Computed values

Q: What does r²SCAN give for AlB3N4 (P-43m)?
A: The mean atomic volume is 7.0 Å³/atom.

Task: estimate the r²SCAN result for PdNb3B6 (Amm2).
Answer: mean atomic volume 9.9 Å³/atom

Task: estimate the PET-OMAD-S (machine-learned potential) result for Nb4AlTe8 (F-43m) (+3% biaxial strain in the (111) plane).
Answer: mean atomic volume 27.1 Å³/atom

Q: What does r2SCAN+rVV10 give for Mo2Nb2O11 (C2/m)?
A: The mean atomic volume is 13.1 Å³/atom.

Task: estimate the r²SCAN result for ThC4 (C2/m).
Answer: mean atomic volume 12.1 Å³/atom

Q: What does r²SCAN give for Sc3Zr3N2S4 (P-6m2)?
A: The mean atomic volume is 15.6 Å³/atom.

Task: estimate the GGA-PBEsol result for PSe2F (Amm2).
Answer: mean atomic volume 27.5 Å³/atom

Q: What does r²SCAN give for Mn3KCsS4 (C2/m)?
A: The mean atomic volume is 25.1 Å³/atom.

Q: What does GGA-PBEsol give for HfMoTiC (P6_3mc)?
A: The mean atomic volume is 14.7 Å³/atom.

Task: estimate the r²SCAN result for NbTaC (P3m1).
Answer: mean atomic volume 14.0 Å³/atom

Q: What does GGA-PBEsol give for YKTe2 (R-3m)?
A: The mean atomic volume is 34.2 Å³/atom.

Q: What does r²SCAN give for Ga3CuSc2 (I-42d)?
A: The mean atomic volume is 18.6 Å³/atom.

In experiments on Sb2O3 (Fd-3m), the volume is 17.17 Å³/atom (diffraction).
Task: estimate the HSE06+D3 result for Sb2O3 (P21/m).
Answer: mean atomic volume 16.1 Å³/atom

In experiments on CaMg2Bi2 (P-3m1) at ambient pressure, the volume is 29.76 Å³/atom (diffraction).
Q: What does PET-OMAD-S (machine-learned potential) give for CaMg2Bi2 (P-3m1) (at 2 GPa)?
A: The mean atomic volume is 28.0 Å³/atom.

Q: What does r²SCAN give for cubic perovskite SrCsF3?
A: The mean atomic volume is 21.6 Å³/atom.

Task: estimate the r2SCAN+D4 result for BiAcTe (P4/nmm).
Answer: mean atomic volume 35.1 Å³/atom

Q: What does LDA give for PdCd2 (Pnma)?
A: The mean atomic volume is 17.0 Å³/atom.

Q: What does r2SCAN+rVV10 give for Sn2MgCl6 (R-3)?
A: The mean atomic volume is 26.5 Å³/atom.

Q: What does r²SCAN give for Sc4Hf3Os5 (P4/mmm)?
A: The mean atomic volume is 18.1 Å³/atom.

Task: estimate the PET-OMAD-S (machine-learned potential) result for Mg2BaAs2 (C2/m).
Answer: mean atomic volume 26.5 Å³/atom

Task: estimate the r2SCAN+rVV10 result for RbSCN (Cm).
Answer: mean atomic volume 23.0 Å³/atom

Task: estimate the GGA-PBE result for Cs3SF (Pnma).
Answer: mean atomic volume 37.9 Å³/atom

Q: What does r2SCAN+D4 give for CsCl-type NH4Cl (P-43m)?
A: The mean atomic volume is 9.2 Å³/atom.

Q: What does GGA-PBEsol give for TiHfCSi (Pmn2_1) (-1.2% isotropic strain within the (001) plane)?
A: The mean atomic volume is 13.2 Å³/atom.